Computed values

When hexagonal Rh₂SiP₂ (No. 194) is calculated with DFT-r2SCAN, the formation energy from the elements is -0.38 eV per atom. As measured, PdS2 (Pbca) has a band gap of 0.7 eV. When trigonal PdS₂ (No. 164) is calculated with DFT-PBE, the computed band gap is 0.00 eV. When CsBiF6 (R-3) is calculated with DD-r2SCANH with spin-orbit coupling, the computed band gap is 8.36 eV. We ran DFT-r2SCAN on hexagonal Th₂Ru₃Ir₃B₄ (No. 191) and found that its formation energy from the elements is -0.68 eV per atom. When hexagonal La₃Y₃FePb₂ (No. 189) is calculated with DFT-PBEsol, the maximum atomic magnetic moment μ_max is 1.95 Bohr magnetons, the magnetisation μ0M is 0.00 T, the absolute spin polarisation at the Fermi level is 0.0 % and the min(E_non-FM) − EFM is -47 meV per magnetic atom. We ran DFT-HSE06 on Li7In3O8 (P-3m1) and found that its computed band gap is 4.13 eV. When monoclinic Rb₂MgHfO₄ (No. 13) is calculated with DFT-r2SCAN, the magnetic moment is 0.00 μ_B/atom. As measured, SrFCl (P4/nmm) has a static permittivity of 7 (along c). We ran DFT-PBE on matlockite-type SrFCl (No. 129) and found that its static εr is 9.7. As measured, the (110) surface of InSb (F-43m) has a surface electron affinity of 4.59 eV (single crystal, (110) face, photoelectric threshold minus gap). We ran WC on the (110) surface of zinc-blende InSb (F-43m) (13.8 Å film) and found that its surface electron affinity χ is 3.86 eV. When YBiI6 (P-31m) is calculated with DFT-r2SCAN, the magnetic moment is 0.00 μ_B/atom. We ran r2SCAN+rVV10 on K3Zn2GaSb3 (P31m) and found that its mass per unit volume is 4.06 g/cm³, its formation energy ΔEcp relative to the most competing phases is 70 meV/atom, its cohesive energy is 2.36 eV per atom and its total DOS at the Fermi energy is 0.25 per eV per atom. When orthorhombic Ga₅P₂Bi₃ (No. 44) is calculated with DFT (LDA), the average DOS within approximately ±0.2 eV of the Fermi level is 0.084 states/eV per atom. We ran DFT-HSE06 on orthorhombic Mg₂TiS₄ (No. 65) and found that its formation energy from the elements is -1.51 eV per atom. When tetragonal Tl₃Fe₄F₁₃ (No. 139) is calculated with DFT-r2SCAN, the formation energy from the elements is -2.30 eV per atom. We ran DFT-r2SCAN on RbB2O3F (P-3) and found that its bulk modulus B0 is 51 GPa. We ran DFT-r2SCAN on monoclinic Ho₂O₃ (No. 12) (remark: 4f moments left out) and found that its magnetic moment is 0.00 μ_B/atom. When K2Co(CO3)2 (P21) is calculated with r2SCAN+rVV10, the mass per unit volume is 3.19 g/cm³, the formation energy ΔEcp relative to the most competing phases is 32 meV/atom and the cohesive energy is 5.26 eV per atom. Experiment gives C (diamond, Fd-3m) at ambient pressure a band gap of 5.4 eV (298 K). We ran GW (G0W0 from LDA) on cubic C (No. 227) (at 12 GPa) and found that its computed band gap is 5.70 eV. In experiments on BiB3O6 (C2), the volume is 11.13 Å³/atom (diffraction). We ran DFT-HSE06 on alpha-BiB₃O₆ and found that its volume per atom is 11.8 Å3/atom. We ran r2SCAN+U+rVV10 on TlW2Cl7 (P42/mmc) and found that its maximum atomic magnetic moment μ_max is 1.89 Bohr magnetons, its magnetisation μ0M is 0.00 T and its min(E_non-FM) − EFM is -115 meV per magnetic atom. When triclinic Ho₂CuGe₄O₁₂ (No. 2) is calculated with DFT-r2SCAN (remark: 4f moments left out; the magnetic order is undecided), the maximum atomic magnetic moment μ_max is 0.71 Bohr magnetons, the magnetisation μ0M is 0.05 T and the min(E_non-FM) − EFM is 0.0 meV per magnetic atom. We ran DFT-PBE on orthorhombic NaLaTi₂O₆ (No. 51) and found that its formation energy from the elements is -3.03 eV per atom. We ran r2SCAN+rVV10 on cotunnite (PbCl₂) (No. 62) and found that its magnetic moment is 0.00 μ_B/atom. We ran r2SCAN, from the Fermi surface on tetragonal LaTc₂P₂ (No. 139) and found that its average plasma frequency is 4.13 eV.